| crystal | symmetry | case | functional | result | measured |
|---|---|---|---|---|---|
| BaCdCs2Sb2 | Pmc21, #26 | - | r²SCAN+rVV10 | net magnetic moment μ 0.00 Bohr magnetons per atom | - |
| Ni4O5 | I4/m, #87 | double counting: following, kelvin: 600 | PBEsol+DMFT at 600 K | magnetic-ion share of the DMFT DOS at the gap edge where that share is smaller (0 if gapless or if a wide band sets the gap) 0.0 % | - |
| CaPb | P4/mmm, #123 | - | r²SCAN | D_calc 6.98 g/cm³; decomposition energy (negative if stable) -40 meV per atom; cohesive energy of the solid 3.11 eV/atom; density of states at the Fermi level 0.33 per eV per atom | - |
| CoCuGa2 | Fm-3m, #225 | - | PET-OMat-S (machine-learned potential) | lowest ω_opt(Γ) (< 0 if imaginary) 121.4 cm⁻¹ | - |
| O6Pr2RhSc | P21/c, #14 | - | r²SCAN, of the electrons alone, at long wavelengths | index of refraction (n) 2.335; optical birefringence 0.045 | - |
| CsLuF4 | P21/c | gap: own, wavelength: 589, thickness: 500 | r²SCAN | birefringence at 589 nm 0.017; Abbe number V_d 69.6 | - |
| SiTe2 | P-3m1, #164 | sheet, thickness of 5 layers | PBE+D3(BJ) | energy of cleavage 0.46 J m-2 | - |
| alpha-KHF2 | I4/mcm | (100) surface, 5.6 Å film | GGA-PBEsol | surface IP 8.51 eV | - |
| Al3As2P | I-4m2, #119 | - | HSE06@PBE | calculated energy gap 2.13 eV | - |
| CoRh2Sn3 | Amm2, #38 | - | r²SCAN | volume per atom 18.6 A^3/atom | - |
| rock-salt CTa | Fm-3m, #225 | +1% biaxial strain in (001), no Poisson relaxation | GGA-PBEsol | ρ(300 K) 17.0 μΩ·cm | unstrained CTa (Fm-3m): resistivity = 25 μΩ cm (295 K, handbook value) |
| I4Ta | Cmc21, #36 | - | HSE | calculated smallest direct band-gap energy E_g,dir 1.26 eV; calculated band gap including spin-orbit coupling 0.98 eV | - |